First-principles data

Compound	Space group	System	measured	Functional	Remark	Result
triclinic C12H13O9Rb	P-1	-	-	r2SCAN+rVV10	-	exfoliation energy 27.2 meV/Å²; exfoliation energy 32 meV/atom; layer ionisation energy 5.65 eV; layer electron affinity 1.16 eV
orthorhombic Mg2TiSiN4	Pmn21	-	-	DFT (r2SCAN)	without LO-TO splitting	highest zone-center phonon frequency 856 cm⁻¹
tetragonal VNi9Ga2	P4/mmm	-	-	DFT (r2SCAN)	-	log moment slope with log volume 1.87; hydrostatic bulk modulus 216 GPa
Heusler ScPd2Al	Fm-3m	-	-	DFT (r2SCAN)	-	shear modulus 43.6 GPa; Young's modulus 119 GPa; Poisson ratio 0.36; density 7.41 g/cm³; hydrostatic bulk modulus 143 GPa; universal anisotropy index 0.48
monoclinic AlB3Sb3As	Pm	-	-	hybrid DFT (HSE06)	-	volume 19.2 Å³ per atom
MgCu2GeSe4	I-42m	-	-	DFT (r2SCAN)	-	mean electron effective mass 0.09 electron masses
orthorhombic Ba2Au3Ge	Imm2	-	-	DFT (PBEsol)	-	volume 27.1 Å³ per atom
tetragonal Sr3Nb2As4	P-4m2	-	-	DFT (r2SCAN)	-	volume 25.7 Å³ per atom
CuBeGaSe3	Cm	Ga vacancy, in the growth that favours it most	-	r2SCAN with HSE06 band edges	further charges may be stable	formation energy with Fermi level at valence band top (charge -2) 2.12 eV; formation energy with Fermi level at valence band top (charge -3) 3.36 eV
orthorhombic TiIr4Ga3	Pmma	-	-	DFT (r2SCAN)	-	field gradient Vzz (Ti) -0.72 ×10²¹ V/m²; field gradient's asymmetry (Ti) 0.33; quadrupole coupling size (Ti) 4.30 MHz; highest NQR line (Ti) 0.911 MHz
orthorhombic Tm3Cu4Ge4	Immm	-	-	DFT (r2SCAN)	-	states at the Fermi level per eV per atom of its element (Tm 5d) 0.30; states at the Fermi level per eV per atom of its element (Cu 3d) 0.080; states at the Fermi level per eV per atom of its element (Ge 4s) 0.011; states at the Fermi level per eV per atom of its element (Ge 4p) 0.16
monoclinic Sr2Rh2Cu3	C2/m	-	-	DFT (r2SCAN)	-	unscreened plasma energy of free electrons 3.35 eV; least unscreened plasma energy over polarisations 2.69 eV; lowest plasmon 7.06 eV; plasmonic quality −ε1/ε2 at 633 nm 0.29; sunlight absorbed by an opaque piece 44 %; daylight through a 10 nm film 34 %
monoclinic Sr2GeF8	C2/m	-	-	r2SCAN shifted to the HSE06 gap	-	refractive index at 589 nm (along b) 1.43; refractive index at 589 nm (along c) 1.44; refractive index at 589 nm (perpendicular to the bc plane) 1.45
orthorhombic Ba2SnSb2	Cmc21	evaluated at temperature T = 300 K	-	r2SCAN+rVV10	-	cubic forces at classical thermal displacements percent of harmonic 21; four phonon percent of heat carrying phonons scattering 6; tunnelling percent of conductivity 8
Sr5(AsO4)3Cl apatite	-	-	-	DFT (r2SCAN)	-	nearest neighbours (As–O) 1.69 Å; nearest neighbours (Sr–O) 2.45 Å; nearest neighbours (Sr–Cl) 3.15 Å
hexagonal Nd3CuGeS7	P63	(11-20) facet, terminated by Nd over NdS	-	DFT (r2SCAN)	-	outer atoms move out from slab middle (Nd) -0.31 Å
hexagonal Pd6ZnSb2	P-62m	-	-	DFT (r2SCAN)	-	unscreened plasma energy of free electrons 4.33 eV; least unscreened plasma energy over polarisations 4.22 eV; plasmonic quality −ε1/ε2 at 633 nm 0.01; sunlight absorbed by an opaque piece 41 %; daylight through a 10 nm film 23 %; width of hyperbolic range 0.00 eV
trigonal Zr3Ir2RhAl3	P31m	neutral V(Ir), 27-atom supercell	-	DFT (r2SCAN)	-	mean outward shift of the defect site's first shell of neighbours 0.017 Å; largest shift of a host atom 0.094 Å
cubic Ba6HfO8	Fm-3m	-	-	DFT (r2SCAN)	-	gap slope with pressure 22.6 meV/GPa; calculated gap slope with log volume -1.82 eV; calculated least direct gap slope with log volume -1.82 eV; hydrostatic bulk modulus 80.6 GPa
orthorhombic Pd5Pt4Zn	Pmmm	-	-	DFT (r2SCAN)	-	mean Bader charge (Pd) 0.03 e; mean Bader charge (Pt) -0.18 e; mean Bader charge (Zn) 0.56 e
monoclinic CsAlF4·2H2O	C2/c	-	-	hybrid DFT (HSE06)	-	calculated least direct gap 8.68 eV; calculated band gap with spin-orbit coupling 8.64 eV
orthorhombic disilicon dinitride oxide (Si2N2O)	Cmc21	(V(O) + V(O)) complex	-	hybrid DFT (HSE06)	v_O–v_O(+4) may not be converged	metastable transition level above valence band (+4/+3) 0.77 eV; metastable transition level below conduction band (+4/+3) 5.83 eV
Fe3Co5	Cmmm	-	-	DFT (r2SCAN)	-	elastic constant (C44) 66.4 GPa; elastic constant (C55) 147 GPa; elastic constant (C66) 152 GPa
cubic Mg2RhAg	Fm-3m	-	-	DFT (r2SCAN)	-	absorption of a small sphere in water (400 to 700 nm) 25 μm²/μm³; absorption of a small sphere in water (700 to 1350 nm) 4.9 μm²/μm³
orthorhombic NaBaGaS3	Pnma	-	-	DFT (r2SCAN)	-	electron mass (along b) 0.50 m_e; electron mass (along c) 0.75 m_e; electron mass (along a) 0.87 m_e
monoclinic MgBe2Te3	Cc	-	-	r2SCAN and r2SCAN+rVV10	signs depend on the cell's orientation	ions' part of the Pockels coefficient (r23) 0.28 pm/V; ions' part of the Pockels coefficient (r62) -0.55 pm/V; ions' part of the Pockels coefficient (r21) -0.56 pm/V; ions' part of the Pockels coefficient (r13) 0.34 pm/V; ions' part of the Pockels coefficient (r11) 0.65 pm/V; ions' part of the Pockels coefficient (r51) 0.37 pm/V
monoclinic BiMnS2Br	C2/m	-	-	DFT (r2SCAN)	-	energy above hull 0.0 meV/atom; cohesive energy 3.38 eV/atom; density 5.71 g/cm³; formation energy with spin-orbit coupling -0.773 eV/atom
spinel ZnCr2Se4	-	-	-	DFT (r2SCAN)	-	field gradient's asymmetry (Se) 0.00
monoclinic YZnGaO4	Cm	-	-	DFT (r2SCAN)	-	density 5.56 g/cm³; energy above competing phases 37 meV/atom; cohesive energy 5.42 eV/atom
triclinic Si6CSn4Ge	P1	-1% biaxial strain parallel to (010)	-	hybrid DFT (HSE06)	-	calculated smallest direct gap 0.341 eV
rhombohedral Mg2Ga3CrS8	R-3m	-	-	DFT (r2SCAN)	-	distance to the next valence band of its spin 0.00 eV
beta-arsenic telluride	R-3m	-	As2Te3 (C2/m): volume 28.35 Å³/atom (300 K, diffraction)	r2SCAN+D4	-	volume 28.5 Å³ per atom